Calculated properties

With r²SCAN, we obtain for tetragonal RhCoZrSi2 [I-4m2] an energy above the ground-state hull of 20 meV per atom, a cohesive energy (E_coh) of 5.92 eV/atom, a DOS at the Fermi level of 0.37 per eV per atom, a bare linear specific-heat coefficient γb of 4.30 mJ/(mol K²) and a density of 7.15 g cm⁻³.
Calculations on hexagonal InPtTi [P6_3/mmc] with PBEsol+DMFT yield a γel of 6.264 mJ/(mol K²).
Calculations on NbV3Ga2 [C2/m] with r²SCAN yield an energy above the ground-state hull of 121 meV per atom, a cohesive energy (E_coh) of 4.56 eV/atom, a DOS at the Fermi level of 0.55 per eV per atom, a bare linear specific-heat coefficient γb of 7.86 mJ/(mol K²) and a density of 7.31 g cm⁻³.
Calculations on PdTe2 [C2/m] with r2SCAN+rVV10 yield an energy above the ground-state hull of 36 meV per atom, a cohesive energy (E_coh) of 3.46 eV/atom, a DOS at the Fermi level of 0.47 per eV per atom, a bare linear specific-heat coefficient γb of 3.33 mJ/(mol K²), a density of 7.96 g cm⁻³ and an E_form (SOC) of -0.308 eV/atom. When PdTe2 (Cd(OH)2 (C6) type, P-3m1) is measured, the density is 8.33 g/cm³ (single crystal, pycnometry). When PdTe2 (P-3m1) is measured, the formation enthalpy is -75.75 kJ/mol, or -0.2617 eV/atom (298.15 K, solution calorimetry). When PdTe2 (P-3m1) is measured, the Sommerfeld coefficient is 6 mJ/(mol K²) (from 0.4 to 3 K, from the normal state's heat capacity, on a single crystal).
Calculations on monoclinic NiIrZr2Ge4 [Pm] with PBEsol+DMFT yield a γel of 6.176 mJ/(mol K²).
With PBEsol+DMFT, we obtain for monoclinic SnIn2Pd4Sb [Pm] a γel of 5.808 mJ/(mol K²).
With r2SCAN+rVV10, we obtain for rhombohedral Pu3AgRb4S8 [R-3m] an energy above the ground-state hull of 43 meV per atom, a cohesive energy (E_coh) of 4.25 eV/atom, a DOS at the Fermi level of 0.76 per eV per atom, a bare linear specific-heat coefficient γb of 28.6 mJ/(mol K²) and a density of 5.48 g cm⁻³.
With GGA-PBEsol, we obtain for tetragonal Ga5P3Sb2 [I-4m2] a lowest zone-center optical phonon frequency (negative if imaginary) of 46.91 1/cm, an orientation-averaged linear thermal expansion coefficient αL(300 K) of 5.048 10⁻⁶/K, a Gruneisen gamma at room temperature of 0.636, a heat capacity at room temperature under constant pressure of 228.4 J/(mol K) and an absolute entropy at 298.15 K of 322.8 J/(mol K).
Calculations on tetragonal SnGa4Sb2Te [I-42m] with r2SCAN+rVV10 yield a CV,m at 50 K of 77.6 J/(mol K), a CV,m at 100 K of 140.0 J/(mol K), a CV,m at 200 K of 180.8 J/(mol K), a CV,m at 298 K of 190.4 J/(mol K), a CV,m at 600 K of 197.6 J/(mol K) and a CV,m at 1000 K of 198.4 J/(mol K).
With r²SCAN, we obtain for orthorhombic Al2Ga3Y3 [Cmcm] an energy above the ground-state hull of 24 meV per atom, a cohesive energy (E_coh) of 4.18 eV/atom, a DOS at the Fermi level of 0.50 per eV per atom, a bare linear specific-heat coefficient γb of 9.44 mJ/(mol K²) and a density of 5.17 g cm⁻³.
With r²SCAN, we obtain for orthorhombic ZnCo2ZrHf [Imm2] an energy above the ground-state hull of 72 meV per atom, a cohesive energy (E_coh) of 4.88 eV/atom, a DOS at the Fermi level of 0.53 per eV per atom, a bare linear specific-heat coefficient γb of 6.25 mJ/(mol K²), a density of 9.62 g cm⁻³ and an E_form (SOC) of -0.283 eV/atom.
With r²SCAN, we obtain for Zr3Fe4Ge4 [Immm] an energy above the ground-state hull of 36 meV per atom, a cohesive energy (E_coh) of 5.14 eV/atom, a DOS at the Fermi level of 0.49 per eV per atom, a bare linear specific-heat coefficient γb of 12.6 mJ/(mol K²) and a density of 7.58 g cm⁻³.
With PBEsol+DMFT, we obtain for monoclinic Mn2NiS4 [C2/m] (remark: not the ground state) a γel of 52.507 mJ/(mol K²).
With r2SCAN+rVV10, we obtain for hexagonal CuBaAs [P6_3/mmc] an energy above the ground-state hull of 0.0 meV per atom, a cohesive energy (E_coh) of 4.05 eV/atom, a DOS at the Fermi level of 0.07 per eV per atom, a bare linear specific-heat coefficient γb of 0.48 mJ/(mol K²) and a density of 6.18 g cm⁻³.
Calculations on trigonal Ni2SrF6 [P-31m] with harmonic phonons (r2SCAN+U, with PBEsol+U's Born charges) yield a ratio of upper to lower edge of the lowest phonon band gap (r2SCAN+U, 1 if no gap) of 1.04, a zero-point vibrational energy (ZPVE) calculated with r2SCAN+U of 48.4 meV per atom, a S_vib (298 K, r2SCAN+U) of 225.9 J/(mol K) and a harmonic lattice specific heat at T = 298 K at the r²SCAN+U level of 193.5 J/(mol K).
Calculations on cubic FeVTa2 (110) [Fm-3m] (4.3 Å film) with PBEsol+DMFT yield a γel of 19.796 mJ/(mol K²).